Crystal	Symmetry	System	Theory	Remark	Result	lab value
Sr₅GeP₂	C2/c, monoclinic	-	HSE	-	ΔH_f -0.94 eV atom⁻¹	-
Ti₃Mn₂RuSi₃(010)	Amm2, orthorhombic	terminated by Mn over Si and, on the other side, terminated by TiRuSi over Mn	r²SCAN	-	avg. surface energy γ_s 2.39 J m⁻²; mean surface stress (f_xx + f_yy)/2 (tension positive) 1.9 N/m	-
CoMo₃	Immm, orthorhombic	-	SevenNet-l3i5 (machine-learned potential)	without LO-TO splitting	highest optical phonon frequency at Γ 222 cm-1	-
Ba₂As₂O₇	P1̄, triclinic	-	r²SCAN	-	convex hull distance ΔE_hull 0.0 meV per atom; cohesive energy per atom 4.98 eV atom⁻¹; density 4.87 g/cm3	-
YRh₄Ga₂Al	R3̄m, rhombohedral	-	r²SCAN	-	ΔH_f -0.89 eV atom⁻¹	-
MgZn₃Se₄	I4̄2m, tetragonal	-	r²SCAN	signs depend on the cell's orientation	d14 coefficient -1.9 pC/N; d36 coefficient -1.8 pC/N	-
α-GeTe	R3m	interstitial Si, in the growth that favours it most	r2SCAN+rVV10 with HSE06 band edges	further charges may be stable	formation energy ΔE_f with the Fermi level at the center of the bandgap 2.78 eV	-
CuRuO₂	P2₁/m, monoclinic	-	r2SCAN+U	-	highest magnetic moment on any atom 0.64 μ_B; volume magnetization μ_0M 0.00 T; FM stabilisation energy against the most favourable competing order -1.3 meV per magnetic atom	-
Pt₄Sn	I4/m, tetragonal	-	r²SCAN	-	reflectance at a wavelength of 450 nm 51 %; reflectance at a wavelength of 550 nm 60 %; reflectance at a wavelength of 633 nm 62 %; reflectance at a wavelength of 650 nm 62 %	-
Hf₅Si₃	P6₃/mcm, hexagonal	Hf/Si site exchange, charge: 0	r²SCAN	-	formation energy of a pair of neighbouring anti-site defects 4.82 eV	-
Ni2RhSb6	P-31m	-	r²SCAN	-	V_zz at the Sb nucleus 18.1 ×10²¹ V/m²; η_Q(Sb) 0.17; magnitude of the Sb quadrupole coupling constant 238 MHz; highest Sb NQR frequency 70.8 MHz	-
Ba₅Sr₅Bi₆	Amm2, orthorhombic	-	r2SCAN+rVV10	-	average QTAIM atomic volume of Ba 34.4 Å³; average QTAIM atomic volume of Sr 23.4 Å³; average QTAIM atomic volume of Bi 57.8 Å³	-
Sc₃MgIn₄	I4/mmm, tetragonal	-	r²SCAN	-	volume magnetization μ_0M 0.064 T; spin polarization at E_F 10 %	-
CdThF₆	Fm3̄m, cubic	-	r²SCAN	-	theoretical direct band gap with SOC 6.85 eV	-
Ge₁₃C	I4̄m2, tetragonal	neutral Ge vacancy (site 6 of 7), 28-atom cell, C-rich	r²SCAN	-	formation energy 2.80 eV	-
cubic UN	-	-	HSE	-	spin magnetic moment of U 1.77 μ_B	ordered moment 0.75 μB (rocksalt, for U, neutron diffraction)
TbZn₁₂	I4/mmm, tetragonal	-	r²SCAN	-	interband ε_2 at 0.5 eV 59; interband ε_2 at 0.75 eV 52; interband ε_2 at 1 eV 43; interband ε_2 at 1.25 eV 32; interband ε_2 at 1.5 eV 30; interband ε_2 at 2 eV 35	-
NiCu₂	I4/mmm, tetragonal	-2.4% uniaxial strain along [110], other dimensions held	PET-OMAD-S (machine-learned potential)	-	min. optical phonon freq. at Γ (imag. as negative) 156.6 cm-1	-
Sr₆ZrO₈	Fm3̄m, cubic	-	PBEsol ΔSCF, scaled to measurement	-	predicted lowest Ce³⁺ 4f → 5d excitation energy 2.68 eV	-
Pr(SO₄)(OH)	P2₁/c, monoclinic	at 300 K	r²SCAN	-	third-order force as a percentage of the second-order force for classical thermal displacements 14	-
Cs₃Cr₂Br₉	P6₃/mmc, hexagonal	-	r2SCAN+U+rVV10	-	rms thermal displacement of Cs atoms parallel to c at 298 K 0.168 Å; rms thermal displacement of Cs atoms normal to the c axis at 298 K 0.157 Å; rms thermal displacement of Cr atoms parallel to c at 298 K 0.129 Å; rms thermal displacement of Cr atoms normal to the c axis at 298 K 0.123 Å; rms thermal displacement of Br atoms parallel to c at 298 K 0.151 Å; rms thermal displacement of Br atoms normal to the c axis at 298 K 0.146 Å	-
2H ε-GaSe	-	Ga vacancy, site 2g at 0 0 0.08, in the growth that favours it most	r2SCAN+rVV10 with HSE06 band edges	further charges may be stable	formation energy at the VBM for charge state +1 2.87 eV; formation energy at the VBM for charge state 0 2.41 eV; formation energy at the VBM for charge state -1 2.47 eV; formation energy at the VBM for charge state -2 4.07 eV; formation energy at the VBM for charge state -3 5.75 eV	-
Sr₄ZrN₄	P1̄, triclinic	-	r2SCAN + spin-orbit coupling	The undoped crystal's own electrons and holes change the coefficient by 10 μV/K or more up to 10¹⁸ per cm³ at 900 K, and the second set's often at heavier doping and lower temperature too. Those values hang on the gap, and on giving electrons and holes the same relaxation time. r2SCAN usually makes a gap too narrow. HSE06 gives these bands a gap of 1.76 eV	S (undoped, highest-σ direction, 900 K) -619 μV/K; 900 K undoped thermopower along the axis of second-highest σ -643 μV/K; S (undoped, third-best conducting axis, 900 K) -614 μV/K	-
ZnNiO₃	R3̄, rhombohedral	temperature: 600, bands: hse06, carriers: electrons, doping: 21	AMSET (r2SCAN's bands fitted to HSE06's, with spin-orbit coupling)	-	AMSET-calculated electron mobility μ_e at 600 K 3 cm²/(V s); AMSET electron mobility along the second-best axis at 600 K 2 cm²/(V s); relative contribution of polar optical phonons to electron scattering in the pure crystal at 600 K 90 %; polar optical phonon scattering rate of electrons in the pure crystal at 600 K 180.1 per ps; electron mobility calculated with AMSET at 600 K for a carrier concentration of 10²¹ cm⁻³ 6 cm²/(V s); σ (AMSET, n-type, n = 10²¹ cm⁻³, T = 600 K) 888 S/cm	-